Computed values

Calculations on CsNa3Sr4Cl12 in Im-3 with r²SCAN+rVV10 yield an E_f of -2.57 eV atom⁻¹.

Calculations on rhombohedral CsGeCl3 in R3m with DFT-LDA yield an E_f of -1.54 eV atom⁻¹.

Calculations on triclinic Cl8Co2CsRb in P-1 with r²SCAN+U+rVV10 yield an E_f of -1.26 eV atom⁻¹.

Calculations on tetragonal Au4IrSc5 in P4/mmm with r2SCAN meta-GGA yield an E_f of -0.90 eV atom⁻¹.

Calculations on Ca2Zn4Al3 in Cmce with r2SCAN meta-GGA yield an E_f of -0.24 eV atom⁻¹.

Calculations on orthorhombic AuPdPtZr in Pmmm with vdW-DF-cx yield an E_f of -0.64 eV atom⁻¹.

With DFT-LDA, we obtain for trigonal Ga2MnNi3 in P-3m1 (remark: doubtful: it includes the strain energy of another functional's geometry) an E_f of -0.26 eV atom⁻¹.

With r2SCAN meta-GGA, we obtain for orthorhombic OsRuW in Cmcm (no spin) an E_f of -0.01 eV atom⁻¹.

With r²SCAN-L, we obtain for orthorhombic BaMn2NP in Cmcm (remark: not the ground state; doubtful: it includes the strain energy of another functional's geometry) an E_f of -0.50 eV atom⁻¹.

Calculations on Al3B2P3Sb2 in R3m with BLYP (remark: doubtful: it includes the strain energy of another functional's geometry) yield an E_f of -0.17 eV atom⁻¹.

With r2SCAN meta-GGA, we obtain for monoclinic CeClMoO4 in Pc an E_f of -2.73 eV atom⁻¹.

Calculations on orthorhombic La2O4Zn in Cmce with r²SCANh yield an E_f of -3.07 eV atom⁻¹.

Calculations on monoclinic Ag2MgSe3SiTe in Cc with PET-OMAD-S (machine-learned potential) yield an E_f of -0.27 eV atom⁻¹.

With rVV10, we obtain for MnPSe3 in R-3 an E_f of -0.20 eV atom⁻¹.

With r²SCAN+rVV10, we obtain for orthorhombic GdLiSrTe3 in Cmcm an E_f of -1.66 eV atom⁻¹.

Calculations on triclinic C20H15FN2O2 in P-1 with r²SCAN+rVV10 yield an E_f of -0.12 eV atom⁻¹.

With HSE06 hybrid DFT, we obtain for Hg3ZnSe4 in I-42m an E_f of -0.44 eV atom⁻¹.

With RPBE, we obtain for ceria (CeO2) in Fm-3m an E_f of -3.25 eV atom⁻¹. Measurements on it find a formation enthalpy of -3.7622 eV/atom (298 K).

With vdW-DF2, we obtain for tetragonal InNSr in P4/nmm (remark: doubtful: it includes the strain energy of another functional's geometry) an E_f of -0.69 eV atom⁻¹.

Calculations on BeHg2MgTe4 in I-4 with HSE06 hybrid DFT yield an E_f of -0.50 eV atom⁻¹.

Calculations on monoclinic HfMg2O4 in C2/m with r2SCAN meta-GGA yield an E_f of -3.24 eV atom⁻¹.

Calculations on cubic AlCr4CuS8 in F-43m with r2SCAN meta-GGA yield an E_f of -1.07 eV atom⁻¹.

With r2SCAN meta-GGA, we obtain for tetragonal CaHf2Pt2 in I4/mmm an E_f of -0.95 eV atom⁻¹.

Calculations on orthorhombic O3Sr in Aea2 with r2SCAN meta-GGA yield an E_f of -1.51 eV atom⁻¹.

Calculations on Lu3TiO in Pm-3m with SevenNet-0 (machine-learned potential) yield an E_f of -1.09 eV atom⁻¹.

With HSE06 hybrid DFT, we obtain for rhombohedral AlB2Ga2N5 in R3m an E_f of -0.66 eV atom⁻¹.

Calculations on CoNiSi4 in P4/mmm with r2SCAN meta-GGA yield an E_f of -0.42 eV atom⁻¹.

With PET-OMAD-S (machine-learned potential), we obtain for triclinic AlPS2Te2 in P1 an E_f of -0.28 eV atom⁻¹.

With DFT (PBEsol), we obtain for rhombohedral AsSe3Tl3 in R3m an E_f of -0.26 eV atom⁻¹.

Calculations on orthorhombic CdH4N12P6 in Cmce with r2SCAN meta-GGA yield an E_f of -0.50 eV atom⁻¹.

Calculations on BaMnGaF7 in C2/c with r²SCAN+U yield an E_f of -3.37 eV atom⁻¹.

Calculations on hexagonal Laves phase Os2Y with DFT-LDA yield an E_f of -0.29 eV atom⁻¹. Measurements on Os2Y (P63/mmc) find a formation enthalpy of -74.4 kJ/mol (powder, direct synthesis calorimetry at 1473 K).